First-principles data

Task: estimate the mBJ result for Ti4Co3IrAs4 (space group P-43m).
Answer: calculated direct gap Eg,dir 0.956 eV

Q: What does M06-2X give for ordered KSnSe2.5S0.5 (space group P1)?
A: The calculated direct gap Eg,dir is 4.705 eV.

Task: estimate the HSE06 result for Sn2Pb3Se3Te2 (space group R-3m).
Answer: calculated direct gap Eg,dir 0.478 eV

Q: What does MN15 give for BaLaS2F (space group P4/nmm) (on the lattice of BaLaSe2F)?
A: The calculated direct gap Eg,dir is 2.957 eV.

Q: What does GGA-PBEsol give for YIn3AlN5 (space group Imm2) (on the lattice of ScIn3AlN5)?
A: The calculated direct gap Eg,dir is 0.582 eV.

Q: What does HSE06 give for KPbGeO3F (space group P-6m2)?
A: The calculated direct gap Eg,dir is 4.303 eV.

Task: estimate the HSE06 result for Ba2MgCrO6 (space group I4/mmm) (on the lattice of Sr2MgCrO6).
Answer: calculated direct gap Eg,dir 1.817 eV

Task: estimate the r²SCAN result for Cs2InBiI6 (space group Fm-3m) (+1.5% biaxial strain in the (111) plane).
Answer: calculated direct gap Eg,dir 0.613 eV

Q: What does DD-RSH-CAM give for CsPbIrH6 (space group P3m1)?
A: The calculated direct gap Eg,dir is 3.882 eV.

Q: What does HSE06 give for ZnTl2SnP4 (space group I-42m)?
A: The calculated direct gap Eg,dir is 0.571 eV.

Task: estimate the GGA-PBEsol result for CdPbSeTe (space group P4/nmm) (remark: doubtful: the gap is so narrow that the bands may be crossed or inverted).
Answer: calculated direct gap Eg,dir 0.895 eV

Task: estimate the GW (G0W0@HSE06) result for ScCa2BiO6 (space group R3) (+3.38% shear strain between [0001] and [11-20]).
Answer: calculated direct gap Eg,dir 4.830 eV

Task: estimate the HSE06 result for ordered Sc0.5Al0.25Ga0.25N (space group Pm) (at 10 GPa).
Answer: calculated direct gap Eg,dir 2.913 eV

Q: What does HSE06 give for AgCa2GaTe4 (space group I-42m)?
A: The calculated direct gap Eg,dir is 2.183 eV.

Task: estimate the PBEsol+D3(BJ) result for chalcopyrite CuGaTe2 (-3% uniaxial strain along [110]).
Answer: calculated direct gap Eg,dir 0.429 eV
Measurements on unstrained CuGaTe2 (chalcopyrite, I-42d) find a band gap of 1.23 eV.

Q: What does PBEsol+D3(BJ)+SOC give for RbKSb2S4 (space group C2) (+1.6% biaxial strain in the (001) plane, other dimensions held)?
A: The calculated direct gap Eg,dir is 1.675 eV.

Q: What does HSEsol give for scheelite-type YVO4 (space group I4_1/a)?
A: The calculated direct gap Eg,dir is 4.538 eV.
In the lab, YVO4 (I41/amd) shows an optical gap of 4.0 eV (absorption edge, approximate).

Task: estimate the mBEEF result for C3H5N3O4 (space group Cc) (at 3 GPa).
Answer: calculated direct gap Eg,dir 3.916 eV

Q: What does DD-r²SCANH give for SrZn2F6 (space group C2/m) (-2.4% biaxial strain in the (001) plane)?
A: The calculated direct gap Eg,dir is 11.07 eV.

Q: What does HSE06 give for YInAl2N4 (space group I-4) (+4.5% biaxial strain in the (001) plane, other dimensions held)?
A: The calculated direct gap Eg,dir is 2.753 eV, the ΔE vs. the undeformed cell is 55.41 meV atom⁻¹ and the average in-plane normal stress (+ tensile, − compressive) is 13.91 GPa.

Q: What does r²SCAN+rVV10 give for Mg3SSe2 (space group Cc)?
A: The calculated direct gap Eg,dir is 3.425 eV.

Q: What does HSE06+D3(BJ) give for C6H12N2S4 (space group P-1) (at 2 GPa)?
A: The calculated direct gap Eg,dir is 1.206 eV and the hole effective mass mh* harmonically averaged over directions is 1.659 mₑ.

Q: What does HSE06 give for ordered AcLuTe2.5S0.5 (space group Cm) (-2.4% biaxial strain in the (010) plane)?
A: The calculated direct gap Eg,dir is 1.275 eV, the ΔE vs. the undeformed cell is 12.23 meV atom⁻¹ and the average in-plane normal stress (+ tensile, − compressive) is -2.545 GPa.

Task: estimate the LDA result for ScAlSb2S6 (space group R3m).
Answer: calculated direct gap Eg,dir 0.837 eV

Q: What does HSE06+D3 give for HfPtSSe3 (space group P3m1) (+3% biaxial strain in the (0001) plane)?
A: The calculated direct gap Eg,dir is 1.521 eV, the ΔE vs. the undeformed cell is 21.01 meV atom⁻¹ and the average in-plane normal stress (+ tensile, − compressive) is 4.785 GPa.

Task: estimate the HSE06 result for Hg3SbI3 (space group Pm).
Answer: calculated direct gap Eg,dir 0.973 eV and hole effective mass mh* harmonically averaged over directions 0.141 mₑ

Q: What does LDA give for Rb2Ag2ZrSe4 (space group C222) (at 4 GPa)?
A: The calculated direct gap Eg,dir is 1.813 eV.

Q: What does CAM-B3LYP give for ordered MgS0.2Se0.8 (space group I4/mmm) (remark: doubtful: the k-mesh, or the interpolation on it, may be too coarse)?
A: The calculated direct gap Eg,dir is 6.390 eV.

Q: What does DD-RSH-CAM give for SrAuSF (space group P4/nmm)?
A: The calculated direct gap Eg,dir is 2.003 eV.

Task: estimate the CAM-B3LYP result for α-CF4 (space group C2/c).
Answer: calculated direct gap Eg,dir 15.00 eV

Q: What does HSE06 give for ordered Si0.2Ge0.8 (space group R-3m) (at 4.5 GPa)?
A: The calculated direct gap Eg,dir is 1.232 eV.
In the lab, Si0.2Ge0.8 (hexagonal (lonsdaleite, 2H) random alloy, P63/mmc) shows a band gap of 0.57 eV (nanostructure, 4 K, photoluminescence).

Task: estimate the HISS result for SnSTe (space group F-43m) (remark: doubtful).
Answer: calculated direct gap Eg,dir 0.681 eV